[r2SCAN] cubic Ca3AsCl3 (space group Pm-3m): magnetization M = 0.00 μB per atom
[LDA] tetragonal CaRh2Si2 (space group I4/mmm): formation enthalpy = -1.05 eV atom⁻¹
[PET-OMAD-S (machine-learned potential)] LuAlO3 (space group P63/mmc): V/N = 11.3 Å³/atom
[r2SCAN] trigonal CdSiCS (space group P3m1), -1.5% axial strain in the [0001] direction: calculated band gap = 1.16 eV
[r2SCAN] orthorhombic Rb2SrBeI6 (space group Cmc2_1), temperature: 300: phonon thermal conductivity κ_ph in the direction where it is highest, from the Boltzmann equation with r2SCAN at 300 K = 0.25 W m-1 K-1, isotropic average of the lattice thermal conductivity tensor at 300 K without isotopic disorder (phonon Boltzmann equation, r2SCAN meta-GGA) = 0.23 W m-1 K-1, fractional four-phonon contribution to the inverse lifetime of heat-carrying phonons at 300 K from Boltzmann transport theory at the r2SCAN level = 17 %, phonon MFP at 50% of cumulative κ_L at 300 K from the Boltzmann transport equation with r2SCAN = 10.4 nm
[G0W0 with the Bethe-Salpeter equation (from r2SCAN)] trigonal Li2ThN2 (space group P-3m1): G0W0-BSE energy of the first direct exciton = 3.46 eV, calculated excitonic binding energy entering the optical bandgap = 0.22 eV
[r2SCAN] Heusler HoPd2Sn: formation enthalpy = -0.91 eV atom⁻¹
[r2SCAN] tetragonal PrIr2P2 (space group P4/nmm): crystal density = 11.66 g/cm³, Fermi-level density of states = 0.30 per eV per atom
[vdW-DF] HfZrTi2O8 (space group C222), -1% biaxial strain in the (100) plane: strain energy E_s = 1.569 meV/atom, ⟨σ_∥⟩ (tension positive) = -1.839 GPa
[PBEsol] chalcopyrite CuAlSe2: Voigt–Reuss–Hill shear modulus = 29.48 GPa, aggregate Young's modulus Y (VRH) = 77.98 GPa, C11 = 97.90 GPa, C12 = 59.70 GPa, C13 = 61.63 GPa
[r2SCAN] hexagonal LiRaF3 (space group P6_3/mmc): calculated band gap = 8.09 eV
[a Pourbaix diagram (r2SCAN+U, with tabulated energies of ions and oxides)] triclinic Mn3O5 (space group P-1), pH: 7: Gibbs free energy relative to the stable Pourbaix phases at 1.23 V and pH 7 = 0.07 eV atom⁻¹, fraction of atoms, not counting oxygen and hydrogen, that pass into solution or the gas phase at pH 7 and a potential of 1.23 V = 0.0 %, V(O-containing solid products)/V(parent) at pH 7, E = 1.23 V = 1.0
[PBEsol] tetragonal Pb2ZrNbO6 (space group P4/mmm), +1.2% axial strain in the [100] direction: V/N = 13.7 Å³/atom
[r2SCAN+rVV10] MgGa2Te2Cl2 (space group P3m1): formation enthalpy = -1.14 eV atom⁻¹
[PBEsol] zinc-blende ZnS (space group F-43m), (001) plane strained biaxially by -1.5%: minimum optical phonon frequency ω_min at the Γ point (imaginary modes negative) = 284.2 cm⁻¹, average lattice thermal conductivity at 300 K = 44.00 W m-1 K-1, κ_lat ⊥ c at 300 K = 43.16 W m-1 K-1, lattice contribution to the c-axis thermal conductivity at 300 K = 45.68 W m-1 K-1, mean phonon thermal conductivity κ_ph at 300 K, excluding phonon-isotope scattering = 51.57 W m-1 K-1 [measured: unstrained ZnS (F-43m): thermal conductivity 27 W/(m K) (300 K), thermal conductivity 27 W/(m K) (m-ZnS grade); unstrained ZnS (cubic, F-43m): thermal conductivity 26.6 W/(m K) (single crystal, 298 K)]
[optB86b-vdW] rhombohedral Tl2PbO2 (space group R-3m): formation enthalpy = -0.80 eV atom⁻¹